Task: estimate the PET-OMat-S (machine-learned potential) result for Ga₂AlN₃ (space group P3m1).
Answer: cell volume per atom 11.4 Å³/atom

Task: estimate the r2SCAN result for La2AuIn8 (space group P4/mmm).
Answer: cell volume per atom 26.2 Å³/atom

Task: estimate the rMS-RPBEl result for Ti₄NiCu₃ (space group P4mm).
Answer: cell volume per atom 14.0 Å³/atom

Task: estimate the HSE06 result for Sr₂Al₃O₆ (space group I4̄3m).
Answer: cell volume per atom 18.3 Å³/atom

Q: What does PET-OMat-S (machine-learned potential) give for Pt₃Mg (space group Cmmm)?
A: The cell volume per atom is 15.6 Å³/atom.
In experiments on Pt3Mg (P4/mmm), the volume is 14.00 Å³/atom (diffraction).

Q: What does PET-MAD-S 1.6 (machine-learned potential) give for In₂BAs₃ (space group I4/mmm)?
A: The cell volume per atom is 20.3 Å³/atom.

Q: What does HSE06 give for LuCo₂Ge₂ (space group I4/mmm)?
A: The cell volume per atom is 15.0 Å³/atom.

Task: estimate the PBEsol result for HfIr₅Al₄ (space group P4/mmm) (uniaxially strained by +1.5% along [001]).
Answer: cell volume per atom 14.1 Å³/atom

Task: estimate the r2SCAN+rVV10 result for ordered Cs₀.₅Na₀.₅SnI₃ (space group R3).
Answer: cell volume per atom 43.9 Å³/atom

Q: What does PBEsol give for SrV₂O₄ (space group Cmcm)?
A: The cell volume per atom is 10.9 Å³/atom.

Task: estimate the r2SCAN result for Ti₃PbB (space group Pm3̄m).
Answer: cell volume per atom 16.3 Å³/atom

Task: estimate the PET-OMat-S (machine-learned potential) result for BaPdO₃ (space group P6₃mc) (uniaxially strained by -2.4% along [112̄0]).
Answer: cell volume per atom 15.6 Å³/atom

Task: estimate the r2SCAN result for Zn₇Hf₈SbF₄₈ (space group P1̄).
Answer: cell volume per atom 15.4 Å³/atom

Q: What does r2SCAN give for LaAlTeSe (space group Pm) (-1.5% uniaxial strain along [010])?
A: The cell volume per atom is 27.4 Å³/atom.

Task: estimate the r2SCAN result for GeSi₅ (space group P2/c).
Answer: cell volume per atom 20.5 Å³/atom

Task: estimate the TM result for TiMo2CN2 (space group I4mm).
Answer: cell volume per atom 10.2 Å³/atom

Task: estimate the r2SCAN result for Sc₂ZrGe₅Te (space group Pmmn).
Answer: cell volume per atom 20.1 Å³/atom

Q: What does optB88-vdW give for AlSbTeS2 (space group Cmc21)?
A: The cell volume per atom is 28.0 Å³/atom.

Q: What does r2SCAN+rVV10 give for Cs₂Tl₂NiPdSe₄ (space group Pmn2₁) ((2,2) superlattice)?
A: The cell volume per atom is 28.9 Å³/atom.

Q: What does PBEsol give for La₂Ga₂In₂O (space group I4/mmm)?
A: The cell volume per atom is 23.7 Å³/atom.

Q: What does r2SCAN give for RbTlO₂ (space group I4̄2d)?
A: The cell volume per atom is 20.1 Å³/atom.

Q: What does r2SCAN give for ordered Mg₀.₂₅Cd₀.₅Zn₀.₂₅Te (space group I4̄2m)?
A: The cell volume per atom is 33.1 Å³/atom.

Task: estimate the r2SCAN+rVV10 result for CdTh5Te4 (space group P4/mmm).
Answer: cell volume per atom 28.4 Å³/atom

Task: estimate the r2SCAN+rVV10 result for InGeTe2 (space group R-3m).
Answer: cell volume per atom 27.8 Å³/atom